| Element | Ionization potential (kJ/mol) |
|---|---|
| manganese (Mn) | 717 |
| ytterbium (Yb) | 603 |